Calculated properties

Formula  Space group  Case  Theory  Remark  Result  experiment
CsKZrS3  C2/c  K vacancy, in the growth that favours it most  r2SCAN+rVV10 with HSE06 band edges  further charges may be stable  formation energy in the +3 charge state with the Fermi level at the valence band maximum 0.14 eV; formation energy in the +1 charge state with the Fermi level at the valence band maximum 0.64 eV; formation energy in the 0 charge state with the Fermi level at the valence band maximum 1.07 eV; formation energy in the -1 charge state with the Fermi level at the valence band maximum 1.87 eV  -
α-ZnAl2S4(100)/orthorhombic CsCuO(100) junction  -  -  r2SCAN+rVV10  -  minimum distance across the interface d_min 1.75 Å  -
trigonal LiNbO3  -  Ta_Li, in the growth that favours it most  r2SCAN with HSE06 band edges  further charges may be stable  formation energy in the +4 charge state with the Fermi level at the valence band maximum -14.42 eV; formation energy in the +3 charge state with the Fermi level at the valence band maximum -10.32 eV  -
In2Se5  No. 9  -  DFT-r2SCAN  -  Fröhlich polaron binding energy E_p (hole) 36 meV; binding energy E_b of the Frohlich electron polaron 14 meV  -
TlCdO(PO4)  No. 15  -  DFT-r2SCAN  -  cell volume per atom 13.2 A^3/atom  -
Mg2Cu  No. 225  -  DFT-PBEsol  -  wavenumber of the lowest-lying optical phonon at the Brillouin zone centre (negative if imaginary) 194.5 cm⁻¹  -
In2AlN3  No. 36  -  DFT-r2SCAN  -  compression modulus 162 GPa  -
ZnTe2O5  Pbcn  -  DFT-r2SCAN  -  ΔE_hull 25 meV per atom; cohesive energy 3.74 eV/atom; D_calc 5.68 g/cm3; formation enthalpy with spin-orbit coupling -1.198 eV/atom  -
SrPd2Sn2  P21/m  -  DFT-r2SCAN  -  electric field gradient (EFG) V_zz at strontium nuclei 1.22 ×10²¹ V/m²; strontium electric field gradient (EFG) asymmetry parameter 0.31; modulus of the strontium nuclear quadrupole coupling e²Qq/h 9.02 MHz; Sr NQR frequency ν_NQR (highest line) 1.49 MHz  -
V4W2Al3  P-1  -  DFT-r2SCAN  -  bare intraband plasma frequency ħω_p 3.09 eV; unscreened plasma energy (minimum over polarisation directions) 2.72 eV; position of the lowest plasmon resonance 20.07 eV; absorptance averaged over the solar spectrum in the opaque limit 42 %; luminous transmittance T_lum for a 10 nm thin film 19 %; spectral width of the indefinite-permittivity range 0.00 eV  -
CaAg3Sb2  No. 71  recoil-free γ-ray resonance absorption by antimony-121  DFT-r2SCAN  -  mean IS (vs. InSb) 0.42 mm/s  -
α-As  -  -  r2SCAN+rVV10  -  cell volume per atom 21.9 A^3/atom  volume = 21.30 Å³/atom (4 K, diffraction)
CO  No. 216  -  rev-vdW-DF2  -  D_calc 2.267 g/cm3; mean nearest-neighbour distance 1.882 Å; cell parameter a 4.346 Å; minimum distance from C to any other atom 1.882 Å  CO (solid): density = 929 kg/m³ (65 K)
Bi2OSe2  Cmc21  -  r2SCAN+rVV10  -  d_NN(Bi–O) 2.19 Å; d_NN(Bi–Se) 2.81 Å  -
Y2Mg17  R-3m  -  DFT-r2SCAN  -  shear modulus 31.1 GPa; modulus of elasticity 74.7 GPa; Poisson's ratio ν 0.20; D_calc 2.16 g/cm3; bulk modulus 41.2 GPa; A_U 0.05  -
cubic NbN(100)/cubic V3Ge(100) junction, fit 2  -  -  r2SCAN+rVV10  -  ideal work of separation (W_sep) 3.28 J/m^2; minimum distance across the interface d_min 1.93 Å; Φ(NbN) − Φ(V3Ge) -0.701 eV  -
amorphous Co74B19C7 alloy  -  -  DFT-r2SCAN  a learned potential made the glass  material density 8.21 g/cm3  -
VPO5  No. 129  free-standing 2D crystal, 1 layer  HSE06+D3  -  cleaving energy 0.26 J/m^2  -
H3GaNF3  No. 5  Zn_Ga, 1 in 6  DD-r2SCANH  -  calculated widest DOS gap near the Fermi level E_F 5.460 eV; calculated electronic gap between occupied and empty levels 5.107 eV; net spin magnetisation per cell 1 μ_B; largest atomic spin magnetic moment 0.285 μ_B  -
FePdF6  No. 148  -  r2SCAN+U  without LO-TO splitting  highest-frequency Γ mode without LO–TO splitting 577 cm⁻¹  -
Mg2ZnAl  No. 1  -  MACE-MPA-0 (machine-learned potential)  -  modulus of rigidity (Hill average) 21.20 GPa; polycrystalline Young's modulus (Hill) 55.72 GPa; highest zone-center phonon frequency of the computed cell 274.7 cm⁻¹; energy relative to the Amm2 ordering -1.474 meV per atom; polycrystalline Poisson's ratio ν (Hill average) 0.314; isotropic aggregate V_P 5.046 km s⁻¹  -
Ca3GaSn3  No. 12  -  DFT-r2SCAN  -  d_NN(Ga–Sn) 2.78 Å; shortest Sn–Sn distance 2.92 Å; d_NN(Ca–Sn) 3.18 Å  -
Tl2PtCl6  No. 225  positive charge carriers (holes)  r2SCAN + SOC  -  Seebeck coefficient at 600 K and a carrier concentration of 1e+18 cm⁻³ 797 μV/K; Seebeck coefficient at 600 K and a carrier concentration of 1e+19 cm⁻³ 598 μV/K; Seebeck coefficient at 600 K and a carrier concentration of 1e+20 cm⁻³ 400 μV/K; Seebeck coefficient at 600 K and a carrier concentration of 1e+21 cm⁻³ 197 μV/K  -
Sr7Ga16PoTe16Se16  No. 1  -  HSEsol  -  net magnetic moment μ 0.00 μ_B/atom  -